Computed values

Compound	Symmetry	Case	Theory	Remark	Result	measured
Sc$_2$ZrGa$_6$	P6/mmm	-	DFT-r2SCAN	-	absorption of a small sphere in water (400 to 700 nm) 11 μm²/μm³; absorption of a small sphere in water (700 to 1350 nm) 5.2 μm²/μm³	-
niobium monoarsenide (NbAs)	I4$_1$md	under +2.25% shear between [100] and [001]	DFT-PBEsol	-	theoretical band gap 0.0 eV	unstrained NbAs (I41md): band gap 0 eV (metallic, no gap)
LaSbS$_2$Br$_2$	P2$_1$/c	Br$_{\mathrm{S}}$, Wyck. 4e, frac. coords [0.16, 0.07, 0.81]	r2SCAN+rVV10 with HSE06 band edges	further charges may be stable	zero phonon line (hole capture at charge 0) 2.05 eV; relaxation energy (hole capture at charge 0) 0.71 eV; mean phonon energy (hole capture at charge 0) 17 meV; lower bound on the Huang Rhys factor (hole capture at charge 0) 42.9; classical barrier to nonradiative capture (hole capture at charge 0) 0.63 eV; emission peak if radiative (hole capture at charge 0) 1.33 eV	-
yttrium oxysulphate (Y$_2$O$_2$(SO$_4$))	I$\bar{4}$2m	-	r2SCAN shifted to the HSE06 gap	-	refractive index at 589 nm (across c) 1.83; refractive index at 589 nm (along c) 1.78	-
Ag$_2$MgSiSe$_4$	I$\bar{4}$2m	-	r2SCAN+rVV10	-	lattice thermal conductivity in its best direction at 300 K by the Boltzmann equation in r2SCAN 0.75 W/(m K)	-
InV$_3$O$_8$	P1	-	r2SCAN+U	-	mean electron effective mass 5.30 m_e	-
BaI$_2$·2H$_2$O	C2/c	-	DFT-r2SCAN	-	electron Frohlich coupling 3.03; electron polaron binding 58 meV; electron polaron mass 0.57 m_e; hole Frohlich coupling 6.94; mean longitudinal polar phonon 18 meV	-
RbBe2P3O10	C2/c	Cu on Be's site	r2SCAN with HSE06 band edges	-	unpaired electrons (charge +1) 2; unpaired electrons (charge 0) 1; unpaired electrons (charge -1) 0.00	-
La$_9$B$_3$C$_6$I$_5$	Pmmn	-	DFT-r2SCAN	-	states at the Fermi level 0.43 per eV per atom	-
beryllium aluminum oxide (BeAl$_2$O$_4$)	Fd$\bar{3}$m	(100) surface	DFT-r2SCAN	-	surface energy 1.6 J/m2	-
Na$_6$O(PO$_4$)I	F$\bar{4}$3m	-	DFT-HSE06	-	theoretical band gap 4.1 eV	-
orthorhombic LISe	-	-	DFT-r2SCAN	signs depend on the cell's orientation	second-harmonic coefficient (d33) 21.2 pm/V; second-harmonic coefficient (d31) -8.67 pm/V; second-harmonic coefficient (d32) -8.34 pm/V	-
V$_6$FeAl	Pm$\bar{3}$	-	DFT-r2SCAN	-	magnetisation 0.071 T; spin polarisation at Fermi level -3 %	-
C$_{12}$H$_{10}$N$_2$S$_2$	P2$_1$	-	r2SCAN+rVV10	-	bulk modulus 11 GPa	-
LaGaSe$_2$	Cm	-	r2SCAN+rVV10	-	mean phonon frequency (La) 115 cm-1; mean phonon frequency (Ga) 132 cm-1; mean phonon frequency (Se) 136 cm-1	-
LiMgPdPb	F$\bar{4}$3m	-	DFT-HSE06	-	formation energy -0.5 eV/atom	-
Sr2La2Cu3FeO10	Pbam	-	r2SCAN+U	-	field gradient Vzz (Sr) -2.80 ×10²¹ V/m²; field gradient's asymmetry (Sr) 0.77; quadrupole coupling size (Sr) 20.7 MHz; highest NQR line (Sr) 3.28 MHz; field gradient Vzz (La) 12.4 ×10²¹ V/m²; field gradient's asymmetry (La) 0.48	-
SrCoNiGe$_2$	I$\bar{4}$m2	-	DFT-r2SCAN	-	bulk modulus 71 GPa	-
Fe$_4$CoGa$_4$	I4/mmm	-	DFT-r2SCAN	-	mean surface energy of the equilibrium shape 1.25 J/m²; flatness of the equilibrium shape 1; elongation of the equilibrium shape 1.14; sphericity of the equilibrium shape 0.92; formation energy of a 5 nm particle 0.089 eV per atom	-
I4/mmm In(001) on I4/mmm ZrH2(112)	-	-	r2SCAN+rVV10	-	work of separation 1.60 J/m²; shortest distance across 2.83 Å; contact potential 0.842 eV	-
YNb$_3$O$_9$(10$\bar{2}$) surface	P2$_1$/m	-	DFT-r2SCAN	-	surface ionization energy 7.1 eV	-
MoPdSe$_4$	P2$_1$/c	-	DFT-r2SCAN	-	transverse speed of sound in a polycrystal 2.717 km/s; elastic Debye temperature 334.2 K	-
amorphous In35Sn35Mg30 oxide	-	-	r2SCAN+rVV10	a learned potential made the glass; this method failed its lab check; its conductivities tend to be low	Allen-Feldman thermal conductivity (100 K) 0.423 W/(m K); Allen-Feldman thermal conductivity (150 K) 0.579 W/(m K); Allen-Feldman thermal conductivity (200 K) 0.690 W/(m K); Allen-Feldman thermal conductivity (250 K) 0.767 W/(m K); Allen-Feldman thermal conductivity (400 K) 0.885 W/(m K); Allen-Feldman thermal conductivity (500 K) 0.920 W/(m K)	-
amorphous Si42N32H26 at 2.024 g/cm³	-	-	r2SCAN+rVV10	a learned potential made the glass	harmonic heat capacity (500 K) 1.10 J/(g K); harmonic heat capacity (600 K) 1.18 J/(g K)	-
FeCuC	P$\bar{1}$	-	DFT-r2SCAN	-	volume 11 Å³/atom	-
ordered SnGe$_{0.5}$Si$_{1.5}$N$_4$	C2/m	In$_{\mathrm{Si}}$ (6-fold site), substituted fraction x = 1/6	DFT-HSE06	doubtful: it includes the strain energy of another functional's geometry	substitution energy 4.5 eV	-
BiSe2	C2/m	interstitial H, in the growth that favours it most	r2SCAN+rVV10 with HSE06 band edges	-	formation energy with Fermi level at valence band top (charge +1) 0.54 eV; formation energy with Fermi level at valence band top (charge -1) 1.78 eV	-
LiSrRhH$_6$	F$\bar{4}$3m	-	DFT-r2SCAN	-	field gradient Vzz (Li) 0.00 ×10²¹ V/m²; field gradient Vzz (Sr) 0.00 ×10²¹ V/m²; field gradient Vzz (Rh) 0.00 ×10²¹ V/m²; field gradient Vzz (H) 1.00 ×10²¹ V/m²; field gradient's asymmetry (H) 0.29; quadrupole coupling size (H) 0.069 MHz	-
amorphous Si-Al-Zr-O-N (cation ratio Si:Al:Zr = 56:22:22, N/(N+O) = 0.22)	-	-	r2SCAN+rVV10	a learned potential made the glass; this method failed its lab check; its conductivities tend to be low	Allen-Feldman thermal conductivity at 300 K 0.922 W/(m K); thermal diffusivity at 300 K 0.438 mm²/s	-
Mn$_2$Sn$_3$O$_8$	C2/m	-	DFT-HSE06	-	sizes of the largest moments within atomic spheres (Mn) 4.16 μB	-
ordered Ba$_{0.5}$Sr$_{0.5}$ZrO$_3$(110) surface	P4/mmm	-	DFT-r2SCAN	-	surface energy 1.3 J/m2	-
HfNi	Pnma	-	DFT-r2SCAN	-	formation energy -0.5 eV/atom	HfNi (Cmcm): formation enthalpy -96.7 kJ/mol (by direct synthesis calorimetry)